Computed values

Compound, Space group, Case, experiment, Method, Remark, Result
O1 Ti6, P3̄1m, uniaxially strained by +3.6% along [0001], -, PET-OMat-S (machine-learned potential), -, lowest q = 0 optical phonon frequency ν_opt (minus sign if imaginary) 142.5 1/cm
film of Sb (0001) on GaP (110), -, -, -, r2SCAN+rVV10 with HSE06 band edges, this method failed a lab check: a barrier's change between two metals on one substrate, electron barrier height 1.25 eV; hole barrier height 0.96 eV
As1 Cd1 Sb1 Sn1, Cc, "(010) surface, atoms: as cut", -, r2SCAN+rVV10, -, depth of the valence band maximum below the vacuum level in semilocal DFT 4.89 eV; surface electron affinity E_ea calculated with a semilocal XC functional 4.82 eV
epsilon-Bi2O3, Pccn, -3.6% biaxial strain in the (001) plane, "unstrained Bi2O3 (Pccn): volume = 17.62 Å³/atom (293 K, diffraction)", r²SCAN, -, volume 17 A^3/atom